RS-DDH run on rubidium gold indium bromide Rb2AuInBr4 (space group P2/m, #10) finished: calculated smallest valence-to-conduction band gap at the same k-point = 4.569 eV
HSE run on Ruddlesden-Popper strontium orthotitanate (space group I4/mmm, #139), +1.5% shear, axes [001] and [110] finished: calculated smallest valence-to-conduction band gap at the same k-point = 3.663 eV
HSE run on hexagonal zinc sulfide, +1.2% [11-20] uniaxial strain finished: calculated smallest valence-to-conduction band gap at the same k-point = 3.261 eV [observed: unstrained ZnS (P63mc): band gap 3.87 eV]
HSE run on ordered Ge0.5Si0.5O2 (space group Cmmm, #65), +2% biaxial strain parallel to (001) finished: calculated smallest valence-to-conduction band gap at the same k-point = 4.982 eV
HSE run on calcium magnesium selenide CaMgSe2 (space group R-3m, #166) finished: calculated smallest valence-to-conduction band gap at the same k-point = 3.611 eV
GW (G0W0 from r2SCAN) run on AgHS (space group Aem2) finished: calculated smallest valence-to-conduction band gap at the same k-point = 3.560 eV
mBEEF run on titanium tin sulfide TiSnS4 (space group P-4m2, #115) finished: calculated smallest valence-to-conduction band gap at the same k-point = 0.778 eV
B1WC run on fcc argon, at 8 gigapascals finished: calculated smallest valence-to-conduction band gap at the same k-point = 10.94 eV [observed: Ar (fcc, Fm-3m) at ambient pressure: band gap 14.2 eV]
HSE06+D3(BJ) run on CH7Ga3O (space group P-1), -3.6% biaxial strain in the (010) plane, other dimensions held finished: calculated smallest valence-to-conduction band gap at the same k-point = 3.637 eV
r²SCAN run on CsKH2S2 (space group Pm, #6), +2% biaxial strain parallel to (100) finished: calculated smallest valence-to-conduction band gap at the same k-point = 3.485 eV
HISS run on selenium dioxide (space group P4_2/mbc, #135) finished: calculated smallest valence-to-conduction band gap at the same k-point = 6.130 eV
r²SCAN run on BaTiSe3 (space group I4/mcm), on the lattice of BaZrSe3 finished: calculated smallest valence-to-conduction band gap at the same k-point = 0.245 eV [observed: unstrained BaTiSe3 (P31c): band gap 0.2 eV (lowest absorption edge in polarised infrared transmission)]